GGA-PBE predicts that Mg₂Zn in P6̄m2 has a calculated energy gap of 0.00 eV.
r²SCAN predicts that triphosphorus pentanitride in Pbam has a density ρ of 3.72 g cm⁻³, a decomposition energy (negative if stable) of 128 meV atom⁻¹ and a cohesive energy per atom of 4.56 eV atom⁻¹. As measured, P3N5 (γ, Imm2) has a density of 3.65 g/cm³.
r2SCAN+rVV10 predicts that Ni₂SbTe in P6̄m2 has a net magnetic moment μ of 0.00 μB/atom.
GGA-PBEsol gives calcite-type gallium borate (remark: doubtful) a harmonic average of the effective mass of holes over crystal directions of 1.380 m_e.
GGA-PBEsol gives rock-salt tin arsenide in Fm3̄m a volume per atom of 23.3 Å³ per atom.
GGA-PBEsol gives SnSi3 in P-4m2 a volume per atom of 23.2 Å³ per atom.
r²SCAN predicts that Zr₃As₂S in R3̄m has an electrical resistivity at 300 K of 43.8 μΩ-cm.
r²SCAN predicts that NiGa in P2₁3 has a volume per atom of 12.2 Å³ per atom. As measured, NiGa (Pm-3m) has a volume of 12.09 Å³/atom (diffraction).